DFT results

According to PBEsol+DMFT, Cr2Fe (space group Fmmm, orthorhombic) has an electronic specific-heat coefficient γ of 52.05 mJ/(mol K²).
According to r²SCAN, PuRhHg (space group Cmcm, orthorhombic) has a ΔE_hull of 0.0 meV atom⁻¹, an atomisation energy per atom of 3.58 eV/atom, a DOS at the Fermi level of 1.22 per eV per atom, a bare electronic specific heat coefficient γ of 8.64 mJ/(mol K²), a density of 13.89 g/cm3 and a formation energy per atom including spin-orbit coupling of -0.566 eV/atom.
Measurements on Ta2Se (P4/nmm) find a Sommerfeld coefficient of 12.39 mJ/(mol K²) (from the low-temperature heat capacity, on a polycrystal). At the r²SCAN level, Ta2Se (space group P4/nmm, tetragonal) shows a superconducting gap Δ of 1.5 meV, a relative spread of the superconducting gap of 54 %, a London penetration length of 100 nm, a superconducting coherence length of 18 nm, an electronic specific heat coefficient γ including electron-phonon enhancement of 12 mJ/(K² mol of formula units) and a total density of states at EF (spin up + spin down) of 0.78 per eV per atom.
At the PBEsol+DMFT level, W2CoAg (space group Pmm2) (at 4 GPa) shows an electronic specific-heat coefficient γ of 9.948 mJ/(mol K²).
According to r²SCAN, Ag5Al (space group Cm, monoclinic) has a ΔE_hull of 29 meV atom⁻¹, an atomisation energy per atom of 3.01 eV/atom, a DOS at the Fermi level of 0.26 per eV per atom, a bare electronic specific heat coefficient γ of 3.60 mJ/(mol K²) and a density of 9.28 g/cm3.
At the r²SCAN level, Ba12MgAu5 (space group Immm, orthorhombic) shows a ΔE_hull of 28 meV atom⁻¹, an atomisation energy per atom of 2.86 eV/atom, a DOS at the Fermi level of 0.82 per eV per atom, a bare electronic specific heat coefficient γ of 34.9 mJ/(mol K²), a density of 5.64 g/cm3 and a formation energy per atom including spin-orbit coupling of -0.455 eV/atom.
At the r2SCAN+rVV10 level, PdAuF6 (space group P-1, triclinic) shows an isochoric molar heat capacity at 50 K of 41.6 J/(mol K), an isochoric molar heat capacity at 100 K of 87.2 J/(mol K), an isochoric molar heat capacity at 200 K of 141.6 J/(mol K), an isochoric molar heat capacity at 298 K of 167.2 J/(mol K), an isochoric molar heat capacity at 600 K of 189.6 J/(mol K) and an isochoric molar heat capacity at 1000 K of 196.0 J/(mol K).
According to r2SCAN+U+rVV10, Rb3NaNi2Cl9 (space group P-3m1, trigonal) has a ΔE_hull of 65 meV atom⁻¹, a DOS at the Fermi level of 0.23 per eV per atom, a bare electronic specific heat coefficient γ of 8.1 mJ/(mol K²) and a density of 3.28 g/cm3.
At the r²SCAN level, Ba2Cu2HfS5 (space group C2/m) shows a vib. entropy (50 K) of 48 J/(mol K), a vib. entropy (100 K) of 129 J/(mol K), a vib. entropy (200 K) of 260 J/(mol K), a vib. entropy (298 K) of 350 J/(mol K), a vib. entropy (600 K) of 518 J/(mol K) and a vib. entropy (1000 K) of 644 J/(mol K).
According to r²SCAN, ScFePd4Ga2 (space group P4/mmm, tetragonal) has a ΔE_hull of 74 meV atom⁻¹, an atomisation energy per atom of 4.47 eV/atom, a DOS at the Fermi level of 0.52 per eV per atom, a bare electronic specific heat coefficient γ of 9.84 mJ/(mol K²) and a density of 9.21 g/cm3.
As measured, RuO2 (P42/mnm) has a Sommerfeld coefficient of 5.13 mJ/(mol K²) (from 1.1 to 10 K, from the heat capacity, on a single crystal). At the PBEsol+DMFT level, RuO2 (space group C2/m, monoclinic) shows an electronic specific-heat coefficient γ of 7.152 mJ/(mol K²).
Measurements on MgO (Fm-3m) find a standard entropy of 6.4 cal/(mol K) (298 K, low-temperature heat capacity). At the r2SCAN, harmonic level, h-BN-type MgO shows an upper edge divided by lower edge of the lowest-frequency gap in the r2SCAN phonon spectrum (set to 1 without a gap) of 1, a phonon zero-point energy computed with the r2SCAN functional of 75.8 meV atom⁻¹ and a vib. entropy (298 K, r2SCAN) of 27.4 J/(mol K).
At the r²SCAN level, Hf2ZrCo3 (space group P4/mmm, tetragonal) shows a ΔE_hull of 1 meV atom⁻¹, an atomisation energy per atom of 5.81 eV/atom, a DOS at the Fermi level of 0.44 per eV per atom, a bare electronic specific heat coefficient γ of 6.24 mJ/(mol K²), a density of 10.74 g/cm3 and a formation energy per atom including spin-orbit coupling of -0.386 eV/atom.
At the r²SCAN level, HfPt5Al (space group P4/mmm) shows a ΔE_hull of 16 meV atom⁻¹, an atomisation energy per atom of 6.51 eV/atom, a DOS at the Fermi level of 0.29 per eV per atom, a bare electronic specific heat coefficient γ of 4.76 mJ/(mol K²), a density of 17.37 g/cm3 and a formation energy per atom including spin-orbit coupling of -0.990 eV/atom.
At the r²SCAN level, Ti10GaSb6 (space group P-31m, trigonal) shows a ΔE_hull of 6 meV atom⁻¹, an atomisation energy per atom of 4.41 eV/atom, a DOS at the Fermi level of 0.65 per eV per atom, a bare electronic specific heat coefficient γ of 26.2 mJ/(mol K²), a density of 6.81 g/cm3 and a formation energy per atom including spin-orbit coupling of -0.588 eV/atom.
According to a learned potential, harmonic, at constant volume, on a structure that the potential relaxed and DFT didn't, CrTiSbO6 (space group P2/c) has a harmonic heat capacity at 298 K by a learned potential of 157.5 J/(mol K).
At the r²SCAN level, AgAu2Sn6 (space group C2/m, monoclinic) shows a ΔE_hull of 84 meV atom⁻¹, an atomisation energy per atom of 3.23 eV/atom, a DOS at the Fermi level of 0.29 per eV per atom, a bare electronic specific heat coefficient γ of 6.21 mJ/(mol K²), a density of 8.90 g/cm3 and a formation energy per atom including spin-orbit coupling of 0.016 eV/atom.
According to PET-OMAD-S (machine-learned potential), IrPt (space group P4/nmm, tetragonal) has a lowest q = 0 optical phonon frequency ν_opt (minus sign if imaginary) of 88.76 cm-1, an average linear thermal expansion coefficient at 300 K of 7.484 ppm/°C, a Grüneisen parameter at 300 K of 2.495, a heat capacity Cp at 300 K of 48.78 J/(mol K) and an absolute entropy at 298.15 K of 73.18 J/(mol K).
At the r²SCAN level, La2AlSn (space group Amm2, orthorhombic) shows a ΔE_hull of 36 meV atom⁻¹, an atomisation energy per atom of 4.40 eV/atom, a DOS at the Fermi level of 0.49 per eV per atom, a bare electronic specific heat coefficient γ of 4.60 mJ/(mol K²), a density of 5.65 g/cm3 and a formation energy per atom including spin-orbit coupling of -0.723 eV/atom.
According to PBEsol+DMFT, Zr2FeIr2CoAl2 (space group P-4m2, tetragonal) has an electronic specific-heat coefficient γ of 19.016 mJ/(mol K²).
At the r²SCAN level, Li2BaMg2Si2 (space group R-3m, rhombohedral) shows a ΔE_hull of 0.0 meV atom⁻¹, an atomisation energy per atom of 2.93 eV/atom, a DOS at the Fermi level of 0.06 per eV per atom, a bare electronic specific heat coefficient γ of 0.98 mJ/(mol K²) and a density of 2.70 g/cm3.
At the PBEsol+DMFT level, the (110) surface of Co5CuGa4 (space group P4/mmm, tetragonal) (8.0 Å film) shows an electronic specific-heat coefficient γ of 86.40 mJ/(mol K²).
According to r²SCAN, RhVO4 (space group Cmmm, orthorhombic) has a ΔE_hull of 60 meV atom⁻¹, an atomisation energy per atom of 5.38 eV/atom, a DOS at the Fermi level of 0.39 per eV per atom, a bare electronic specific heat coefficient γ of 5.52 mJ/(mol K²) and a density of 6.01 g/cm3.
In the lab, CuGaO2 (R-3m) shows a standard entropy of 83.3 J/(mol K) (298 K). At the PBEsol level, 2H-CuGaO2 (space group P63/mmc) shows an absolute entropy at 298.15 K of 84.56 J/(mol K).